First-principles data

AlZr in Pbcm by r2SCAN → distance between nearest aluminum atoms 2.69 angstrom, Zr–Al nearest-neighbor distance 2.79 angstrom, distance between nearest zirconium atoms 2.85 angstrom
F13Sb2 in P-1 by HSE06 → largest sphere-integrated F moment magnitude 0.13 μ_B
BaMn(PO4)2 in C2/m by r2SCAN+U → stiffness coefficient c11 120 GPa, stiffness coefficient c12 57.8 GPa, stiffness coefficient c13 24.9 GPa, stiffness coefficient c22 244 GPa, stiffness coefficient c23 60.2 GPa, stiffness coefficient c33 134 GPa
In6O9PtSi2 in Fm-3m, for T = 300 K by r2SCAN → size of cubic forces relative to harmonic forces in per cent for classical thermal motion 13, Γ_4ph as a percentage of Γ_total for heat-carrying phonons 13, percentage of lattice thermal conductivity from wave-like tunnelling 14
MoPt2-type Pt2V in Immm, for T = 600 K by r2SCAN → median speed of heat-carrying phonons along the highest-κ direction 1.5 km s⁻¹, median phonon lifetime (heat-carrying modes, κ_max direction) 3.4 ps
Fe3Ni in Pmmm by EAM (force field) (remark: doubtful: it relaxed to a cell whose proportions differ from the given one's by over 8%) → frequency of the lowest Γ-point optical mode (negative values denote imaginary frequencies) 76.76 cm^-1
BrCu2I2Rb in P21/m by r2SCAN+rVV10 → energy above the ground-state hull 24 meV per atom, crystal binding energy relative to isolated atoms 3.01 eV per atom, crystallographic density Dx 4.93 g/cm^3, formation energy with SOC -0.756 eV per atom
Rh5Ru2V in Fmm2 by r2SCAN → bare plasma frequency ωpl 4.57 eV, root-mean-square Fermi velocity 3.14 ×10⁵ m/s, resistivity–mean free path product (ρλ) 8.48 ×10⁻¹⁶ Ω m², minimum unscreened plasma frequency 3.85 eV, maximum plasma frequency 5.14 eV, best-axis ρλ 7.33 ×10⁻¹⁶ Ω m²
scheelite-type RbTcO4 in I41/a by r2SCAN → mean atomic volume 19 Å3/atom [experimental value: volume 18.70 Å³/atom (diffraction)]
Al3HfRu4 in Pmmm by r2SCAN → reflectance at 450 nm 41 %, reflectance at 550 nm 36 %, reflectance at 633 nm 33 %, reflectance at 650 nm 33 %
AuV6Zn in Pm-3 by MACE-MPA-0 (machine-learned potential) → Voigt–Reuss–Hill shear modulus 28.88 GPa, VRH-averaged elastic modulus E 80.89 GPa, C11 157.5 GPa, C12 124.2 GPa, C44 41.77 GPa, Voigt-Reuss-Hill Poisson ratio ν_VRH 0.400
YVO4 in I41/amd by PBE0 → calculated Eg^dir 5.36 eV [experimental value: band gap 3.8 eV]
CoHf6Si2 in P-62m by r2SCAN → mean net atomic charge of Hf from Bader analysis 1.00 e, mean net atomic charge of Co from Bader analysis -2.16 e, mean net atomic charge of Si from Bader analysis -1.94 e
Ag8As in I4/mmm, Au substituting for Ag (next to 10 Ag and 2 As), site fraction 1/24 by HSE06 → substitution energy -0.1 eV
BaPb2S3 in P-3m1 by PBEsol → C13 44.07 GPa, C33 80.05 GPa, C44 43.75 GPa, Voigt-Reuss-Hill Poisson ratio ν_VRH 0.280
P4/nmm SnO(001) covered by F-43m BP(110) by r2SCAN+rVV10 → interfacial work of separation 0.76 J/m^2, shortest distance across the interface 2.30 angstrom, dipole potential step across the interface 1.62 eV
B2CaRu2 in I4/mmm, C in an interstitial position by PBEsol (remark: with one B atom pushed out of its site) → binding energy of an extra carbon atom to the host lattice -1.02 eV, V(host + one C atom) − V(host) -4.1 Å^3
MgPd4Pt2 in C2/m by r2SCAN → absorption cross section per unit volume of a small sphere in water from 400 to 700 nm 15 μm²/μm³, absorption cross section per unit volume of a small sphere in water from 700 to 1350 nm 2.9 μm²/μm³
K4O5Rb2Zn2 in C2/m by HSE06 → calculated Eg 3.0 eV
As2Cu3KO10 in C2/m by r2SCAN → stiffness coefficient c44 15.7 GPa, stiffness coefficient c55 25.6 GPa, stiffness coefficient c66 11.5 GPa, stiffness coefficient c15 7.2 GPa, stiffness coefficient c25 1.1 GPa, stiffness coefficient c35 3.0 GPa
CrPHS in R3m by r2SCAN+rVV10 → Cr 3d electron count per atom (filled states) 5.3, normalized first moment of the occupied Cr 3d projected density of states about the VBM -2.37 eV, P 3p electron count per atom (filled states) 3.4, normalized first moment of the occupied P 3p projected density of states about the VBM -4.22 eV, H 1s electron count per atom (filled states) 0.9, normalized first moment of the occupied H 1s projected density of states about the VBM -6.60 eV
O6SbYZr in P-31c by r2SCAN → effective mass of electrons in the (001) plane 0.86 m_0, electron m* (∥ c) 2.4 m_0
AgO4PZn in I-4, (001)-plane biaxial strain: +0.8% by SevenNet-0 (machine-learned potential) → strain energy per atom 0.323 meV per atom, avg. in-plane stress (+ = tension) 0.442 GPa
LuNpOP in Pmc21 by r2SCAN → mean net atomic charge of Lu from Bader analysis 1.70 e, mean net atomic charge of Np from Bader analysis 1.57 e, mean net atomic charge of P from Bader analysis -1.80 e, mean net atomic charge of O from Bader analysis -1.47 e
C7H5Br2NO2 in P-1 by rVV10 → mean atomic volume 12 Å3/atom [experimental value: volume 12.35 Å³/atom (293 K, diffraction)]
La2O2Pd in I4/mmm, (100) slab, 7.9-Å-thick slab by PBEsol → E_vac − E_VBM 2.8 eV
Ca2La4O18Ti5 in R-3m by r2SCAN → average electron effective mass 1.70 m_0
Co2MnTe6 in C2/m by r2SCAN+rVV10 → crystallographic density Dx 7.06 g/cm^3
Hf2Ir2BiSb in Pm by r2SCAN shifted to the HSE06 gap → long-wavelength index of refraction 3.94, clamped-ion dielectric permittivity ε(∞) 15.5, n(589 nm) 4.36, zero-frequency electronic birefringence Δn(0) 0.008, refractive-index anisotropy at 589 nm 0.076, direct optical absorption onset E_onset at 1 μm⁻¹ 0.86 eV
LaZn3N3 in P63/mmc by r2SCAN → per-axis rms displacement of La atoms from equilibrium at 0 K 0.033 angstrom, per-axis rms displacement of Zn atoms from equilibrium at 0 K 0.045 angstrom, per-axis rms displacement of N atoms from equilibrium at 0 K 0.056 angstrom
C2H8Br2N4S2Se in P21/c by r2SCAN+rVV10 → calculated Eg^dir 3.05 eV
LaOS in Cmce by r2SCAN → mean atomic volume 19 Å3/atom [experimental value: volume 19.43 Å³/atom (diffraction)]